With DFT (PBEsol), we obtain for a (110)-oriented surface of tetragonal Mg<sub>5</sub>NiZn<sub>4</sub> (space group P4/mmm, No. 123) (film thickness 6.7 Å) (remark: doubtful: the cells may differ in a second way, such as a distortion that only some of them made, so their differences needn't come from the stated change) a work function of 4.06 eV.

With r2SCAN+rVV10, we obtain for a (112)-oriented surface of tetragonal VGaAl<sub>2</sub> (space group I4/mmm, No. 139) a work function of 4.35 eV.

With DFT (r2SCAN), we obtain for the (101) surface of LaTiNbIr2 (space group I-4m2) (ending in Ti over Ir) a work function of 3.45 eV.

Calculations on a (010)-oriented surface of orthorhombic Zr<sub>3</sub>GaC (space group Cmcm, No. 63) (outermost layer a half layer of Ga, subsurface 2 Zr) with DFT (r2SCAN) yield a work function of 3.90 eV.

With DFT (r2SCAN), we obtain for the (010) surface of Y12Ag5In (space group Immm) a work function of 3.37 eV.

Calculations on the (110) surface of TaMn4Al3 (space group P4/mmm) (10.6 Å film) with hybrid DFT (HSE06) yield a work function of 4.45 eV.

With DFT (PBEsol), we obtain for the (001) surface of Pt2Ni (space group I41/amd) (11.4 Å film) a work function of 5.50 eV.

With DFT (r2SCAN), we obtain for a (100)-oriented surface of tetragonal Ba<sub>2</sub>MgIn<sub>7</sub> (space group P-4m2, No. 115) (outermost layer BaMgIn<sub>3</sub>, subsurface BaIn<sub>4</sub>) a work function of 3.61 eV.

Calculations on a (10-11)-oriented surface of hexagonal Zr<sub>5</sub>Pt<sub>3</sub> (space group P6<sub>3</sub>/mcm, No. 193) (outermost layer a half layer of ZrPt, subsurface Zr) with DFT (r2SCAN) yield a work function of 3.66 eV.

Calculations on a (110)-cut slab of WIr (~8 Å slab cut parallel to {100} of the cubic parent structure, with Ni occupying the outermost Ir sites) with DFT (LDA) yield a work function of 4.55 eV.

With DFT (PBEsol), we obtain for the (10-17) surface of Y2C (space group R-3m) a work function of 2.88 eV. In experiments on Y2C (R-3m), the work function is 2.9 eV (polycrystal, photoelectron spectroscopy).

With DFT (r2SCAN), we obtain for a (001)-oriented surface of monoclinic Tb<sub>2</sub>Al<sub>3</sub>Si<sub>2</sub> (space group C2/m, No. 12) (outermost layer Si, subsurface Tb) a work function of 3.73 eV.